crystal, symmetry, case, functional, remark, result, experiment
ordered K0.5Li0.5AgI2, I222, -, r²SCAN+rVV10, -, electric field gradient Vzz at K -0.136 ×10²¹ V/m²; EFG asymmetry (K) 0.87; K NQCC (absolute value) 0.198 MHz; highest nuclear quadrupole resonance frequency of potassium 0.111 MHz; electric field gradient Vzz at Li 0.033 ×10²¹ V/m²; EFG asymmetry (Li) 0.20, -
FeOCl-type TiNBr, -, "substitutional aluminum on the titanium site (Al(Ti)), at the chemical potentials of the host's decomposition phases", r²SCAN+rVV10 with HSE06 band edges, -, defect formation enthalpy with the Fermi energy at midgap 1.58 eV, -
As1 Se1 U1, P4/nmm, -, optB86b-vdW, -, magnetic moment 0.78 μ_B/atom, "saturation moment per atom 0.43 μB (4.2 K, spontaneous moment from easy-axis magnetisation)"
Mg2Zn3Ga, Cm, -, r2SCAN meta-GGA, -, absorption cross section per unit volume of a small sphere in water from 400 to 700 nm 7.2 μm²/μm³; absorption cross section per unit volume of a small sphere in water from 700 to 1350 nm 3.4 μm²/μm³, -
AgGaTeS, Cc, electrons, r²SCAN+SOC, -, Seebeck coefficient S at room temperature and doping concentration 1e+18 cm⁻³ -240 uV/K; Seebeck coefficient S at room temperature and doping concentration 1e+19 cm⁻³ -86 uV/K; Seebeck coefficient S at room temperature and doping concentration 1e+20 cm⁻³ -24 uV/K, -
Ba5 Nb2 O10, Cmc21, -, "r²SCAN+U, at the ground state's structure", -, estimated depth of the Ce³⁺ 5d level below the conduction band edge 0.23 eV, -
La4 O1 Sn2, P21/m, -, r2SCAN meta-GGA, -, second-order elastic constant C11 88.9 GPa; second-order elastic constant C12 20.1 GPa; second-order elastic constant C13 35.1 GPa; second-order elastic constant C22 78.9 GPa; second-order elastic constant C23 29.4 GPa; second-order elastic constant C33 110 GPa, -
O3 W1, Pbcm, "neutral oxygen vacancy (V(O)), Wyckoff position 4d at (0.5, 0.74, 0.25), in the O-rich limit", r2SCAN meta-GGA, -, E_form 3.59 eV, -
Mn1 Pd14 Sn1, P4/mmm, -, r²SCAN+SOC, -, MAE density -0.10 MJ/m³; magnetocrystalline anisotropy energy -0.15 meV per magnetic atom; magnetization due to electron spin 0.29 T, -
Br6 In1 Rb1 Th1, P-31c, -, r²SCAN+rVV10 shifted to the HSE06 gap, -, n(0) 1.81; electronic contribution to the dielectric constant 3.29; real refractive index (589 nm) 1.86; double refraction at long wavelengths 0.062; birefringence at a wavelength of 589 nm 0.074; reciprocal dispersive power 23, -
wolframite-type MgWO4, P2/c, -1.5% uniaxial strain along [010], r2SCAN meta-GGA, -, calculated smallest valence-to-conduction band gap at the same k-point 3.875 eV, "unstrained MgWO4 (wolframite, P2/c): band gap 4.06 eV (direct, optical absorption)"
F2 Ge1 O1 Sn1, C2/m, T/K = 300, r²SCAN+rVV10, -, lattice thermal conductivity along the c axis 1.9 W/(m·K), -
tetragonal HfH2(101) deposited on tetragonal ThOSe(001), -, -, r²SCAN+rVV10, this method failed a lab check: work of separation, work of separation 0.88 J/m^2, -
Rb2LiNd(BO3)2, Pbcm, -, r2SCAN meta-GGA, -, electron effective mass along the c axis 0.46 m_0; electron m* (∥ a) 0.55 m_0; electron effective mass along b 0.55 m_0, -
a-Ge0.05P0.15Te0.47S0.33, -, -, r²SCAN+rVV10, a learned potential made the glass; the alloy has partly unmixed; this method failed its lab check; its conductivities tend to be low, Allen–Feldman thermal conductivity κAF at room temperature 0.135 W/(m·K); heat diffusivity at room temperature 0.110 mm²/s, -
La2AgAu3In4, P-4m2, -, r2SCAN meta-GGA, -, theoretical density 9.86 g/cm³, -
ordered Hf0.75Zr0.25O2, P1, -, r2SCAN meta-GGA, without LO-TO splitting, highest optical phonon frequency at Γ 765 cm-1, -
F1 S1 Sm1, R-3m, -, r2SCAN meta-GGA, -, maximum spin magnetic moment on a single atom 5.031 μ_B, -
Mn2PS6, P-31m, at 600 K, r²SCAN+rVV10, -, a-axis phonon thermal conductivity κph 22 W/(m·K); lattice thermal conductivity along the b axis 22 W/(m·K); lattice thermal conductivity along the c axis 1.3 W/(m·K), -
FeMoO4Cl, P4/nmm, -, PBEsol+DMFT, -, largest paramagnetic-state d-shell local moment at long times 4.660 μ_B; highest instantaneous on-site magnetic moment of the d electrons 4.694 μ_B, -
Hf3 In1 Pt12, P4/mmm, -, r2SCAN meta-GGA, -, real part of the dielectric constant at a wavelength of 633 nm 14; imaginary part of the dielectric function at 633 nm 43, -
Pb3 Sr2, P4/mbm, -, r2SCAN meta-GGA, -, G-modulus 15.4 GPa; Young's modulus of elasticity 40.2 GPa; negative ratio of transverse to axial strain 0.31; theoretical density 7.58 g/cm³; inverse volume compressibility 34.5 GPa; universal elastic anisotropy index 1.4, -
Cu1 Li1 Ti4, Cmmm, in the unit cell of Zr4LiCu, PET-OMat-S (machine-learned potential), -, lowest Γ-point phonon frequency excluding acoustic modes (imaginary reported as negative) 28.78 cm-1, -
Co1 Gd7 I12, P1, T/K = 300, r²SCAN+rVV10, -, phonon thermal conductivity 0.65 W/(m·K); lattice thermal conductivity κl in the absence of isotopic disorder 0.65 W/(m·K); lattice thermal conductivity at a grain size of 100 nm 0.50 W/(m·K); thermal diffusivity due to phonons 0.59 mm²/s; heat capacity at constant volume (Cv) 1.11 MJ/(m³ K); heat-capacity-weighted mean anharmonic linewidth relative to frequency (%) 2.1, -
Nb1 Pd2, Immm, dilute limit of Ca doping, r2SCAN meta-GGA, it replaces Nb, heat of solution ΔH_sol at the solubility limit 1.64 eV; volume change ΔV 6.7 Å³ per solute atom, -
O10 Sr4 V3, Immm, -, r²SCAN+U, -, Sr 4d projected DOS at the Fermi level (states/eV per Sr atom) 0.015; V 3d projected DOS at the Fermi level (states/eV per V atom) 0.53; O 2p projected DOS at the Fermi level (states/eV per O atom) 0.059, -
MgNb2Si2, P4/mbm, on the lattice of MgMo2Si2, LDA (VWN), -, DOS near EF (about ±0.2 eV) 0.691 states/eV per atom, -
Cl6 Mg1 Ti1, P-3, -, HSE06 hybrid DFT, -, theoretical density 2.239 g/cm³; average nearest-neighbour interatomic distance 2.344 Å; a-axis lattice constant 6.284 Å; cell length c 18.53 Å, -
Cl8 In1 Pu1 Tl2, P2/m, -, r²SCAN+rVV10, -, volume magnetization μ0M 0.16 T, -
Ag2 Ga1 S4 Sb1, Pmn21, -, HSE06 hybrid DFT, -, calculated VBM–CBM gap 2.02 eV, -
BiInO4, P21/c, -, HSE06+D3, -, E_form -1.17 eV per atom, -
C18H8N4O2, C2/m, +1% uniaxial strain along [100], r²SCAN+D3(BJ), -, distance from N to its farthest first-shell neighbor 1.359 Å; strain averaged over the two transverse directions -0.338 %, -